Task: estimate the r2SCAN result for La1 Pt4 Sn3 Sr2 in P-4m2, No. 115.
Answer: volume 24.8 Å³/atom

Task: estimate the r2SCAN+rVV10 shifted to the HSE06 gap result for NbF4 in I4/mmm.
Answer: calculated onset above band gap 0.99 eV, onset of direct absorption at 10 per μm 3.69 eV, direct absorption at 589 nm 0.00 per μm and efficiency of an ideal solar cell 0.5 μm thick by direct absorption 4.0 %

Task: estimate the r2SCAN+U+rVV10 result for Ag3 Cl8 W1 in C222, No. 21.
Answer: site moments (W) 0.64 μB

Q: What does r2SCAN+U give for B1 O4 W1 in C2/m, No. 12 (remark: the magnetic order is undecided)?
A: The magnetic moment is 0.17 μB/atom.

Task: estimate the r2SCAN result for Al6 Ba4 O13 in I-43m, No. 217 (temperature: 300).
Answer: lattice thermal conductivity along c at 300 K by the Boltzmann equation in r2SCAN 1.61 W/(m K)

Q: What does r2SCAN give for Au3 Ba5 Sr1 in P2/m, No. 10?
A: The formation energy is -0.57 eV/atom.

Q: What does LDA give for Br1 Pb1 Sb1 Sr1 in R3m, No. 160?
A: The formation energy is -1.16 eV/atom.

Q: What does r2SCAN give for Ga2 Pd6 Pt1 in Fmmm, No. 69?
A: The states at the Fermi level per eV per atom of its element (Pd 4d) is 0.36, the states at the Fermi level per eV per atom of its element (Pt 5d) is 0.59, the states at the Fermi level per eV per atom of its element (Ga 4s) is 0.12 and the states at the Fermi level per eV per atom of its element (Ga 4p) is 0.19.

Task: estimate the HSE06 result for Fe1 Ni3 Pd1 Re3 in P4mm, No. 99.
Answer: magnetic moment 0.60 μB/atom

Task: estimate the r2SCAN result for α-cadmium sulfate in Pmn2$_{1}$, No. 31.
Answer: hole mass (along b) 2.5 m_e, hole mass (along a) 5.5 m_e and hole mass (along c) 10 m_e

Q: What does r2SCAN give for AuVS2 in P63/mmc?
A: The field gradient Vzz (V) is -4.07 ×10²¹ V/m², the field gradient's asymmetry (V) is 0.49, the quadrupole coupling size (V) is 5.12 MHz, the highest NQR line (V) is 1.07 MHz, the field gradient Vzz (S) is 5.00 ×10²¹ V/m² and the field gradient's asymmetry (S) is 0.07.

Task: estimate the r2SCAN result for Br2 Cu3 O4 Sr2 in I4/mmm, No. 139 (calculated at 600 K).
Answer: lattice thermal conductivity 1.9 W/(m K), isotopically pure lattice thermal conductivity 1.9 W/(m K), lattice thermal conductivity in 100 nm grains 1.7 W/(m K), lattice thermal diffusivity 0.85 mm²/s, isochoric heat capacity 2.17 MJ/(m³ K) and heat capacity weighted anharmonic linewidth percent of frequency 6.4

Q: What does HSE06 + SOC give for conduction electrons in magnesium iodate (Mg(IO$_{3}$)$_{2}$) in P2$_{1}$, No. 4?
A: The highest power factor over relaxation time (300 K) is 12 ×10¹⁰ W/(m K² s), the highest power factor over relaxation time (600 K) is 23 ×10¹⁰ W/(m K² s) and the highest power factor over relaxation time (900 K) is 29 ×10¹⁰ W/(m K² s).

Task: estimate the r2SCAN result for AuCu3-type ThSn$_{3}$.
Answer: volume 26.7 Å³/atom
When it is measured, the volume is 26.31 Å³/atom (diffraction).

Task: estimate the r2SCAN+rVV10 with HSE06 band edges result for a rhombohedral PtTe(0001) contact to tetragonal SrO$_{2}$(001) (remark: this method failed a lab check: a barrier's change between two metals on one substrate).
Answer: electron barrier 3.85 eV and hole barrier 0.86 eV

Task: estimate the r2SCAN+D3(BJ)-ATM result for C$_{7}$H$_{6}$ClN$_{3}$O$_{4}$S$_{2}$ in P1, No. 1 (remark: doubtful: the cell isn't fully relaxed).
Answer: volume 11.3 Å³/atom
As measured, C7H6ClN3O4S2 (P1) has a volume of 11.34 Å³/atom (130 K, diffraction).

Q: What does r2SCAN+rVV10 give for Au1 Cl5 Tl1 in P-1, No. 2?
A: The band centre from the valence band top (filled shells, Cl 3p) is -1.95 eV.

Task: estimate the r2SCAN result for Bi1 Ho1 Ni1 in F-43m, No. 216 (remark: may be too low, without LO-TO splitting).
Answer: highest phonon frequency 181 cm-1

Task: estimate the r2SCAN with HSE06 band edges result for interstitial Hf in HfOS in P213 (in the growth that favours it most) (remark: further charges may be stable).
Answer: formation energy with Fermi level at valence band top (charge -4) 23.94 eV

Q: What does r2SCAN give for tetragonal lanthanum vanadate (calculated at 300 K)?
A: The lattice thermal conductivity (a) is 7.1 W/(m K), the lattice thermal conductivity (b) is 7.1 W/(m K) and the lattice thermal conductivity (c) is 9.9 W/(m K).

Task: estimate the r2SCAN+rVV10 result for SrYAgSe3 in Cmcm.
Answer: formation energy -1.75 eV/atom

Q: What does r2SCAN give for B1 Sn1 Y3 in Pm-3m, No. 221?
A: The interband ε2 (0.5 eV) is 25, the interband ε2 (0.75 eV) is 19, the interband ε2 (1 eV) is 17, the interband ε2 (1.25 eV) is 17, the interband ε2 (1.5 eV) is 16 and the interband ε2 (2 eV) is 17.

Q: What does r2SCAN+rVV10 give for K2SrThS4 in P2/m?
A: The electron effective mass is 0.84 m_e.

Task: estimate the r2SCAN with HSE06 band edges result for Dy on Ca's site in CaB4O7 in Pmn21 (remark: further charges may be stable).
Answer: unpaired electrons outside 4f shells (charge +1) 0.00, unpaired electrons outside 4f shells (charge -1) 0.00 and unpaired electrons outside 4f shells (charge -2) 1

Task: estimate the r2SCAN result for In3 Nb12 Zn1 in Pmmm, No. 47.
Answer: colour CIELAB (L*) 81, colour CIELAB (a*) 4, colour CIELAB (b*) 1 and colour CIELAB (C*) 4

Q: What does r2SCAN give for the (111) surface of GdRu2B2 in Fddd (slab: large)?
A: The adsorption energy of H by r2SCAN is -0.98 eV, the adsorption energy of CO by r2SCAN is -2.725 eV and the adsorption energy of H less that of CO by r2SCAN is 1.74 eV.

Task: estimate the r2SCAN result for In2 Mg3 Sn1 in P4/mmm, No. 123.
Answer: resistivity times mean free path along worst axis 11.8 ×10⁻¹⁶ Ω m²

Q: What does LDA give for C$_{6}$H$_{4}$BCl$_{3}$N$_{2}$Se in C2/m, No. 12?
A: The calculated smallest direct gap is 1.688 eV.

Task: estimate the r2SCAN result for La5Ga4 in C2/m.
Answer: formation energy -0.61 eV/atom

Task: estimate the r2SCAN result for Cu2 Li1 S4 Sb1 in I-42m, No. 121.
Answer: mean on site force constant (Li) 47 N/m, mean on site force constant (Cu) 60 N/m, mean on site force constant (Sb) 239 N/m and mean on site force constant (S) 126 N/m

Q: What does r2SCAN give for Ba1 Rh5 Sb3 in Cmcm, No. 63?
A: The reflectance (450 nm) is 53 %, the reflectance (550 nm) is 53 %, the reflectance (633 nm) is 58 % and the reflectance (650 nm) is 58 %.

Task: estimate the r2SCAN result for a (1 1 0)-oriented surface of Ag1 Cu4 U1 in F-43m, No. 216 (terminated by 2 Cu, with UCu$_{2}$Ag beneath).
Answer: work function 4.34 eV